chalcopyrite AgGaS2 (I-42d): calculated and measured properties

Melting point. Calculations give 1279 K with r²SCAN. Measurements give 998 °C, or 1271 K (chalcopyrite) and 1269 K.

Lattice thermal conductivity at 300 K. Calculations give 1.741 W/(m K) with PET-OMAD-S (machine-learned potential), 1.49 W/(m K) with Boltzmann equation in the hybrid HSE06, by the Boltzmann equation in HSE06, 0.94 W/(m K) with Boltzmann equation in r2SCAN+rVV10, 0.98 W/(m K) with Boltzmann equation in PET-MAD, on a structure that the potential relaxed and DFT didn't, by the Boltzmann equation in a learned potential, 1.04 W/(m K) with Boltzmann equation in r2SCAN, 1.37 W/(m K) with Boltzmann equation in PBEsol, 1.1 W/(m K) with r²SCAN, 1.5 W/(m K) with Boltzmann equation in PET-OMAD, on a structure that the potential relaxed and DFT didn't, by the Boltzmann equation in a learned potential and 1.708 W/(m K) with GGA-PBEsol. In the lab it is 1.4 W/(m K) (thermal conductivity, chalcopyrite) and 0.015 W/(cm K), or 1.5 W/(m K) (thermal conductivity, chalcopyrite).

C44. Calculations give 23.45 GPa with PET-OMAD-S (machine-learned potential), 27.76 GPa with MACE-MPA-0 (machine-learned potential), 26.8 GPa with revPBE, 26.94 GPa with GGA-PBEsol, 26.8 GPa with GGA-PBE, 20.5 GPa with vdW-DF3-opt2, 24.1 GPa with SCAN, 28.9 GPa with HSE06, 23.3 GPa with BEEF-vdW, 28.8 GPa with PBE0, 21.7 GPa with rVV10, 16.4 GPa with vdW-DF-cx, 28.29 GPa with LDA and 23.8 GPa with r²SCAN. Measurements give 24.1 GPa (tetragonal, single crystal, 298 K).

Electronic dielectric constant. Calculations give 5.61 with PBE0, 7.62 with GGA-PBEsol, 5.89 with r2SCAN shifted to the HSE06 gap, 5.73 with HSE06, 7.81 with LDA, 6.242 with r²SCAN, 6.345 with N12, 5.93 with HSEsol, 6.49 with r2SCAN with independent particles and r2SCAN's gap, on the r2SCAN structure, 5.95 with r2SCAN+rVV10 with independent particles and HSE06's gap, 5.77 with HSE06+D3, 6.26 with r2SCAN, on the r2SCAN+D4 structure, 6.96 with revPBE+D3 and 7.28 with GGA-PBE. In the lab it is 5.7 (optical reflectivity).

Entropy at 300 K. Calculations give 136.1 J/(K mol AgGaS2) with GGA-PBEsol, 137.4 J/(K mol AgGaS2) with r²SCAN and 137.2 J/(K mol AgGaS2) with PET-OMAD-S (machine-learned potential). In the lab it is 145.1 J/(mol K) (standard entropy, 298 K, EMF).

Poisson's ratio. Calculations give 0.367 with LDA, 0.373 with PBE+D3, 0.347 with PBE0, 0.363 with GGA-PBEsol, 0.364 with r2SCANh, 0.344 with HSE06, 0.348 with AM05, 0.342 with vdW-DF2, 0.314 with BLYP, 0.343 with GGA-PBE, 0.367 with r²SCAN, 0.349 with PET-OMat-S (machine-learned potential), 0.356 with HSEsol and 0.402 with SevenNet-l3i5+D3(BJ) (machine-learned potential). Measurements give 0.37.

Lattice constant c. Calculations give 10.34 Å with r2SCAN0, 10.44 Å with PBE0, 10.37 Å with r2SCAN-L, 10.32 Å with r2SCAN+D4, 10.43 Å with PBE+D3, 10.5 Å with LDA, 10.49 Å with GGA-PBEsol, 10.62 Å with GGA-PBE, 10.4 Å with r²SCAN, 10.46 Å with HSE06, 10.48 Å with rev-vdW-DF2, 10.64 Å with B3LYP, 10.27 Å with HSE06+D3 and 10.31 Å with r2SCAN+D3. Measurements give 10.28 Å, 10.26 Å (powder XRD), 10.3 Å (chalcopyrite) and 10.304 Å (X-ray diffraction).

Thermal expansion at 300 K. Calculations give 5.479 10⁻⁶/K with GGA-PBEsol, 7.2 10⁻⁶/K with r²SCAN and 6.123 10⁻⁶/K with PET-OMAD-S (machine-learned potential). Measurements give 3.33 10⁻⁶/K (chalcopyrite, 301 K, average over axes, X-ray powder diffraction).

Formation energy. Calculations give -0.658 eV/atom with PET-MAD-S 1.6 (machine-learned potential), -0.621 eV/atom with SCAN, -0.653 eV/atom with PBE0, -0.516 eV/atom with SevenNet-l3i5 (machine-learned potential), -0.571 eV/atom with vdW-DF2, -0.673 eV/atom with r2SCANh, -0.53 eV/atom with PBEsol+SOC, -0.576 eV/atom with SevenNet-l3i5+D3(BJ) (machine-learned potential), -0.523 eV/atom with GGA-PBEsol, -0.58 eV/atom with LDA, -0.641 eV/atom with HSE06, -0.639 eV/atom with r²SCAN, -0.516 eV/atom with GGA-PBE and -0.435 eV/atom with revTPSS. Experiment gives -302.8 kJ/mol, or -0.7846 eV/atom (formation enthalpy, 298 K, EMF).

C33. Calculations give 73.8 GPa with GGA-PBE, 75.8 GPa with vdW-DF3-opt2, 67.4 GPa with revPBE, 73.5 GPa with revPBE+D3, 69.92 GPa with PET-MAD-S 1.6 (machine-learned potential), 79.4 GPa with PBE0, 78.3 GPa with HSE06, 93.31 GPa with LDA, 65.2 GPa with BLYP, 72.6 GPa with optB88-vdW, 79.4 GPa with r²SCAN, 71.86 GPa with PET-OMat-S (machine-learned potential), 83 GPa with HSE06+D3 and 85.49 GPa with GGA-PBEsol. Measurements give 75.8 GPa (tetragonal, single crystal, 298 K).